First-principles data

| Compound | Space group | Case | Functional | Average volume per atom [Å^3/atom] | experiment |
|---|---|---|---|---|---|
| BaO2 | C2/m | - | PBEsol | 16 | BaO2 (I4/mmm): volume 16.33 Å³/atom (diffraction) |
| Sc6Ni16Ge7 | Fm-3m | - | r2SCAN | 13 | - |
| Al5Cu2 | R-3m, #166 | +1.6% biaxial strain in the (0001) plane | SevenNet-l3i5 (machine-learned potential) | 15 | - |
| AlCdInSe4 | I-4, #82 | - | r²SCAN+rVV10 | 27 | - |
| As2C2F12N2Te4 | P21/c, #14 | at 4 GPa | r²SCAN+D3(BJ) | 16 | - |
| Ag4Cl3I | I-42m, #121 | - | r²SCAN+rVV10 | 28 | - |
| Y4PNS2 | P2/m | - | r2SCAN | 20 | - |
| AlIrMgTi | F-43m, #216 | +1.6% biaxial strain in the (001) plane | r2SCAN | 15 | - |
| Hf3Ir2Zn | Cmmm, #65 | - | r2SCAN | 17 | - |
| β-Al2O5Ti | Cmcm, #63 | - | r2SCAN | 10 | - |
| LiNaS | P4/nmm, #129 | - | LAK | 17 | - |
| PdRh2Ta | P4/mmm, #123 | - | r2SCAN | 15 | - |
| CuLaPt2Ti | I-4m2, #119 | - | r2SCAN | 19 | - |
| DyNd3S8Tl4 | R-3m, #166 | - | r²SCAN+rVV10 | 27 | - |
| MoN | P63/mmc, #194 | - | r2SCAN | 10 | MoN (P63mc): volume 10.01 Å³/atom (diffraction) |
| Mo6Ta | R-3m, #166 | - | r²SCAN+SOC | 16 | - |
| Mg2Ti | P6/mmm, #191 | - | BEEF-vdW | 20 | - |
| PTa | I41md, #109 | - | SG4 | 15 | - |
| Se5Ti | Cmcm, #63 | - | vdW-DF3-opt2 | 24 | - |
| Ge2PtSm2 | C2/m, #12 | - | r2SCAN | 22 | - |
| H4Na2Pd | I4/mmm, #139 | - | HSE06 | 13 | - |
| Bi4O4Se3 | Amm2, #38 | -1.2% biaxial strain in the (010) plane | PBEsol | 19 | - |
| Si | P42/ncm, #138 | - | r2SCAN | 21 | Si (Fd-3m): volume 20.02 Å³/atom (298 K, diffraction) |
| Fe3PtN | Pm-3m | - | PBEsol | 11 | - |
| GdIn2Pd | Cmcm, #63 | - | r2SCAN | 22 | - |
| O10Pb4Zr3 | I4/mmm, #139 | - | HISS | 15 | - |
| Al2PtRu | Pmmm, #47 | - | MACE-MPA-0 (machine-learned potential) | 14 | - |
| TiNi4Be8 | I4/mmm | - | r2SCAN | 9 | - |
| Mg4PdAg5 | C2/m | - | r2SCAN | 17 | - |
| C3Ge5 | Cm, #8 | +2% biaxial strain in the (001) plane | r2SCAN | 15 | - |
| Au4BrClK6 | I4/mmm, #139 | - | PBEsol | 29 | - |
| Cl4F2GeK2 | C2/m, #12 | - | r2SCAN | 23 | - |